compound	symmetry	case	functional	result	observed
Sc4SbSe2	Cmcm	-	DFT (r2SCAN)	ρλ product along the least favorable axis 42.5 ×10⁻¹⁶ Ω m²	-
Cs2HgSe2	Pbam	electrons	r²SCAN + spin-orbit coupling	(PF/τ)_max (300 K, abs(S) ≥ 100 μV/K) 3.4 ×10¹⁰ W/(m K² s); (PF/τ)_max (600 K, abs(S) ≥ 100 μV/K) 14 ×10¹⁰ W/(m K² s)	-
Rb2SiTe3O12	R-3m	-	r²SCAN + spin-orbit coupling	valence-band spin splitting 0.00 meV; VB spin-splitting coefficient α 0.00 eV Å; conduction-band spin splitting 0.00 meV; spin-splitting strength α in the conduction band 0.00 eV Å	-
Sc2NbZn	P4/mmm	-	DFT (r2SCAN)	Drude plasma frequency 3.81 eV; rms band velocity at the Fermi level 3.74 ×10⁵ m/s; ρλ 13.5 ×10⁻¹⁶ Ω m²; minimum plasma frequency 3.12 eV; largest principal value of ωp 4.12 eV; electrical resistivity times electron mean free path (ρ·λ) for transport along the best axis 11.8 ×10⁻¹⁶ Ω m²	-
MnGaRuO6	P42nm	-	r²SCAN+U	log-log slope of magnetic moment versus volume 0.57; bulk modulus of elasticity 230 GPa	-
ordered Ba0.8Sr0.2O	I4/m	-	DFT (r2SCAN)	wavenumber of the highest-lying longitudinal polar phonon 421 cm^-1	-
CrIr2Al8	Immm	-	DFT (r2SCAN)	volume per atom 15 Å3/atom	-
CsScH2P2O8	P21/c	+1.5% uniaxial strain along [100]	MACE-MPA-0 (machine-learned potential)	volume per atom 14 Å3/atom	unstrained CsScH2P2O8 (P21/c): volume = 12.88 Å³/atom (295 K, diffraction)
Ba2Ca2BiSbO	I4mm	-	r²SCAN+rVV10 and r²SCAN	electron Fröhlich parameter αe 0.821; stabilisation energy of the electron polaron 19 meV; electron polaron mass 0.21 m_e; Fröhlich polaron coupling constant for holes 1.03; polaronic binding energy of a hole 24 meV; hole effective mass including the polaron correction 0.34 m_e	-
ilmenite-type zinc metatitanate	-	ε_[0001] = +0.75%, uniaxial	DFT-PBEsol	E(ε) − E(0) 0.371 meV atom⁻¹; uniaxial stress (+ tensile, − compressive) 1.555 GPa	-
Ba3Dy4O9	R32	-	r²SCAN shifted to the HSE06 gap	static index of refraction (electronic only) 1.94; high-frequency dielectric constant 3.75; refractive index at 589 nm 1.97; double refraction at long wavelengths 0.023; birefringence Δn at 589 nm 0.027; constringence 36	-
Pb2SnS3	Imm2	-	LMBJ	theoretical E_gap 0.4 eV	-
SrGeRuO5	C2/c	-	hybrid DFT (HSE06)	theoretical smallest valence-to-conduction band separation at the same k-point 2.00 eV	-
CaCuGe2O6	C2/c	-	hybrid DFT (HSE06)	theoretical smallest valence-to-conduction band separation at the same k-point 3.60 eV	-
La3Pt5	C2/m	-	DFT (r2SCAN)	partial DOS of La 5d states at EF per eV and La atom 0.42; partial DOS of La 4f states at EF per eV and La atom 0.042; partial DOS of Pt 5d states at EF per eV and Pt atom 0.17	-
Li2MgGeTe4	I-4	-	hybrid DFT (HSE06)	theoretical E_gap 1.9 eV	-